Computed values

formula & space group & system & functional & remark & result & experimental value \\
\hline
Cr$_2$B$_3$ & Cmcm & - & DFT-r2SCAN & - & logarithmic derivative of the magnetic moment with respect to volume 4.15; bulk modulus 236 GPa & - \\
Mo(110) (Im$\bar{3}$m)/ZrO$_2$(100) (Pca2$_1$) stack, fit 3 & - & - & r2SCAN+rVV10 & - & shortest nearest-neighbor distance across the interface 2.01 angstrom; dipole-induced potential shift at the interface 0.202 eV & - \\
xenotime ytterbium(III) phosphate & - & - & DFT-r2SCAN & - & volume 11.6 Å³ per atom & volume = 11.52 Å³/atom (diffraction) \\
La$_2$LuScO$_6$ (11$\bar{2}$0) surface & P3m1 & 3.7 Å thick film & sX-LDA & - & calculated minimum direct energy gap 3.776 eV & - \\
Mg$_7$Ag$_3$ & C2/m & - & DFT-r2SCAN & - & imaginary part of the dielectric constant due to interband transitions at 0.5 eV 86; imaginary part of the dielectric constant due to interband transitions at 0.75 eV 58; imaginary part of the dielectric constant due to interband transitions at 1 eV 55; imaginary part of the dielectric constant due to interband transitions at 1.25 eV 39; imaginary part of the dielectric constant due to interband transitions at 1.5 eV 35; imaginary part of the dielectric constant due to interband transitions at 2 eV 16 & - \\
amorphous Si$_{18.8}$P$_{10.3}$K$_{5.1}$O$_{65.8}$ & - & - & r2SCAN+rVV10 & a learned potential made the glass; the cells have voids & harmonic vibrational heat capacity per unit mass at 100 K 0.296 J/(g K); harmonic vibrational heat capacity per unit mass at 150 K 0.435 J/(g K); harmonic vibrational heat capacity per unit mass at 200 K 0.550 J/(g K); harmonic vibrational heat capacity per unit mass at 250 K 0.647 J/(g K); harmonic vibrational heat capacity per unit mass at room temperature 0.728 J/(g K); harmonic vibrational heat capacity per unit mass at 400 K 0.853 J/(g K) & - \\
SrNbO$_3$(101) (Pnma)/AgCuS(010) (Cmcm) stack & - & - & r2SCAN+rVV10 & - & shortest nearest-neighbor distance across the interface 2.76 angstrom; dipole-induced potential shift at the interface -2.61 eV & - \\
PtAu$_5$Zn$_6$ & Immm & - & DFT-r2SCAN & - & density of states at the Fermi level with spin-orbit coupling 0.25 per eV per atom & - \\
Ga11AlO18 & Cm & - & r2SCAN+rVV10 & - & crystal density 5.81 g/cc; energy above the lowest-energy combination of other phases 2 meV per atom; E$_{coh}$ 5.19 eV atom⁻¹ & - \\
CuBSe$_2$ & Pna2$_1$ & boron-on-selenium antisite (B$_\text{Se}$), site 4a: 0.11 0.14 0.61 & r2SCAN with HSE06 band edges & further charges may be stable & E$_{ZPL}$ (hole capture, initial charge -3) 1.78 eV; relaxation energy for hole capture in charge state -3 0.20 eV; average phonon energy ⟨ħω⟩ for hole trapping at a defect of charge -3 41 meV; crossing-point barrier for nonradiative multiphonon hole capture by the center in charge state -3 3.03 eV; emission peak energy for radiative hole capture in charge state -3 1.57 eV; FWHM at room temperature of the luminescence from hole capture by a centre of charge -3 0.27 eV & - \\
Sr$_4$Nb$_2$O$_9$ & P1 & - & DFT-r2SCAN & - & CBM effective mass 2.50 m_0 & - \\
LiBr(100) (Fm$\bar{3}$m)/NaErS$_2$(10$\bar{1}$4) (R$\bar{3}$m) stack, fit 2 & - & - & r2SCAN+rVV10 & - & work of interfacial separation 0.294 J/m²; shortest nearest-neighbor distance across the interface 2.48 angstrom; dipole-induced potential shift at the interface 0.190 eV & - \\
wurtzite BeO & P63mc & -1% uniaxial strain along [1-100] & SG4 & - & ε(0) 7.0 & unstrained BeO (P63mc): static permittivity = 6.8 (99.5% BeO ceramic) \\
BaMn2(P2O7)2 & P-1 & at 300 K & r2SCAN+U & - & size of cubic forces relative to harmonic forces in per cent for classical thermal motion 13; percentage contribution of four-phonon processes to the scattering of heat-carrying phonons 7; wave-like tunneling share of κ$_L$ in percent 9 & - \\
Co9DyFe2 & P4/mbm & - & DFT-r2SCAN & 4f moments left out & magnetization M 1.75 μB per atom & - \\
RuRhAlSi & F$\bar{4}$3m & neutral ruthenium-on-aluminum antisite (Ru$_\text{Al}$), 32-atom host supercell & DFT-r2SCAN & - & electronic DOS in a window of about ±0.4 eV centered on the Fermi energy 0.440 states/eV per atom & - \\